r2SCAN predicts that RhIrP6 [C2/m] has an elastic stiffness C44 of 118 GPa, an elastic stiffness C55 of 120 GPa, an elastic stiffness C66 of 115 GPa, an elastic stiffness C15 of -0.4 GPa, an elastic stiffness C25 of 0.0 GPa and an elastic stiffness C35 of 0.4 GPa.
HSE06 gives C9H12N4O2S [C2/m] a calculated E_gap of 3.7 eV.
r2SCAN predicts that Nb4O11 [P1] has a density of 5.30 g/cm^3 and a cohesive energy per atom of 6.39 eV/atom.
r2SCAN gives intermetallic La4Mg [I4/mmm] a real part of the dielectric constant at a wavelength of 633 nm of -7.8 and an optical dielectric constant (imaginary part, 633 nm) of 22.
HSE06 predicts that Ba3In4O9 (barium indium oxide) [R32] has a calculated lowest direct bandgap of 3.08 eV.
As measured, V (Im-3m) has a volume of 13.86 Å³/atom (diffraction). MEAM (force field) gives V [Im-3m] a volume per atom of 13 A^3/atom.
WC gives InCu2BSe4 [Fmm2] (remark: doubtful: it includes the strain energy of another functional's geometry) a ΔE vs. I-4 order of -5.896 meV/atom.
HSE06 with spin–orbit coupling gives electrons in the conduction band of ZrF4 (zirconium fluoride) [P2_1/c] a S (900 K, doping 1e+18 cm⁻³) of -764 μV K⁻¹, a S (900 K, doping 1e+19 cm⁻³) of -566 μV K⁻¹, a S (900 K, doping 1e+20 cm⁻³) of -368 μV K⁻¹ and a S (900 K, doping 1e+21 cm⁻³) of -176 μV K⁻¹.
r2SCAN+rVV10 with HSE06 band edges predicts that the Tm2O3 (110)/Si (110) heterojunction (remark: 4f levels left out) has a valence band discontinuity ΔEv (positive if higher in Tm2O3) of -3.84 eV and a conduction band discontinuity ΔEc (positive if higher in Tm2O3) of 0.690 eV.
r2SCAN with HSE06 band edges predicts that Mg vacancy in Li4Ca2MgSi2N6 [C2/m] has a ZPL (e⁻ capture at q = -1) of 3.02 eV, a reorganisation energy λ for electron capture by a centre of charge -1 of 0.60 eV, an average phonon energy ⟨ħω⟩ for electron trapping at a defect of charge -1 of 71 meV, a lower bound to the Huang-Rhys S factor for electron capture at a centre in charge state -1 of 8.4, a classical barrier for nonradiative electron capture in the -1 charge state of 2.47 eV and an emission peak energy for radiative electron capture in charge state -1 of 2.43 eV.
r2SCAN+rVV10 gives Rb3Ba2PaTe6 (rubidium barium protactinium telluride) [C2/m] a calculated E_gap of 1.4 eV.
r2SCAN with HSE06 band edges gives N on O's site in ilmenite-type ZnGeO3 [R-3] (in the growth that favours it most) a midgap formation energy of 2.91 eV.
r2SCAN predicts that intermetallic Ca4Au3 [R-3m] has a Drude plasma energy ħΩ_p of 3.46 eV, an rms Fermi velocity ⟨v_F²⟩^(1/2) of 3.81 ×10⁵ m/s, a ρ0 × λ of 18.8 ×10⁻¹⁶ Ω m², a minimum plasma frequency of 3.33 eV, a largest principal plasma frequency of 3.52 eV and a ρλ along the most favorable axis of 18.2 ×10⁻¹⁶ Ω m².
r2SCAN with spin–orbit coupling gives VWP4 [Cm] a MAE per unit volume of 0.23 MJ/m³, an E_MCA of 0.12 meV per magnetic atom and a total spin magnetisation (μ₀M_spin) of 0.08 T.
r2SCAN predicts that the tetragonal Al2S3(110) surface (terminated by half a layer of Al3S6 over Al) has an E_surf of 0.4 J m⁻².
r2SCAN predicts that Sc2FeAgC (scandium iron silver carbide) [P4/mmm] has a CIE L* of 73, a CIELAB red-green coordinate a* of -3, a b* coordinate in CIELAB colour space of 3 and a C* (CIELAB color) of 4.